Calculated properties

Cs2KZrCl6 (space group Fm-3m) by HSE => theoretical band gap 1.48 eV
Al<sub>6</sub>As<sub>5</sub>GaP<sub>2</sub> (space group R3m, No. 160) by SCAN+rVV10 => theoretical band gap 1.55 eV
Na3Y2InO6 (space group C2/m) by HSE => theoretical band gap 4.76 eV
InRh<sub>3</sub> (space group I4/mmm, No. 139) by HSE => theoretical band gap 0.00 eV
AlAu<sub>2</sub>Ca<sub>2</sub>Ga<sub>3</sub> (space group Cm, No. 8), +2.4% [100] uniaxial strain by MS-B86bl => theoretical band gap 0.00 eV
CrCs<sub>2</sub>H<sub>5</sub> (space group P4/mmm, No. 123) by HSE => theoretical band gap 3.55 eV
UReB3 (space group P63/mmc) by r2SCAN+SOC => theoretical band gap 0.00 eV
CuGaTa<sub>4</sub> (space group I422, No. 97) by GGA-PBEsol => theoretical band gap 0.00 eV
BCuS<sub>2</sub> (space group P2<sub>1</sub>, No. 4) by r²SCAN => theoretical band gap 1.20 eV; vs measured: BCuS2 (I-42d): band gap 3.61 eV (powder, UV-Vis diffuse reflectance)
TiWN (space group I41md) by PBEsol+DMFT => theoretical band gap 0.00 eV
BaCaPdO3 (space group C2/m) by HSE => theoretical band gap 2.11 eV
Cs2HfMo3O12 (space group C2/c) by HSE => theoretical band gap 5.28 eV
NaLuP2Se6 (space group P-31c) by HSE => theoretical band gap 3.06 eV
Ti2Ge3Si (space group Pmma) by r²SCAN => theoretical band gap 0.00 eV
BaLu<sub>2</sub>Te<sub>4</sub> (space group Pnma, No. 62) by HSE => theoretical band gap 1.33 eV
cesium sodium bismuth chloride (Cs<sub>2</sub>NaBiCl<sub>6</sub>) (space group Fm-3m, No. 225), based on the r²SCAN-rVV10 crystal structure by HSE06 with spin-orbit coupling => theoretical band gap 3.72 eV; vs measured: optical gap 3.1 eV (powder, diffuse reflectance)
Br<sub>4</sub>GeMg (space group R-3m, No. 166) by r2SCAN+rVV10 => theoretical band gap 2.69 eV
MoO<sub>9</sub>Sr<sub>3</sub>Y<sub>2</sub> (space group P-3m1, No. 164), same cell size and shape as Ba<sub>3</sub>Y<sub>2</sub>MoO<sub>9</sub> by evGW0@r2SCAN => theoretical band gap 3.82 eV
zinc(II) oxide (ZnO) (space group Immm, No. 71) by DD-r2SCANH with spin-orbit coupling => theoretical band gap 2.91 eV; vs measured: ZnO (wurtzite, P63mc): band gap 3.37 eV (bulk)
Hf2Zr3TiN6 (space group C2/m) by HSE => theoretical band gap 0.00 eV
ordered CoSi<sub>0.5</sub>Ge<sub>0.5</sub> (space group P2<sub>1</sub>, No. 4) by HSE => theoretical band gap 0.00 eV
EuGe2-type barium disilicide, biaxial ε<sub>∥</sub> = +0.75%, (10-10) plane by SOGGA => theoretical band gap 0.00 eV; vs measured: unstrained BaSi2 (orthorhombic, BaSi2 type, Pnma): band gap 1.3 eV (300 K, indirect; one of two listed values)
O<sub>6</sub>SnV<sub>2</sub> (space group C2/m, No. 12) by HSE => theoretical band gap 1.60 eV
Pb2La4Cl3 (space group P-3m1) by rev-vdW-DF2 => theoretical band gap 0.00 eV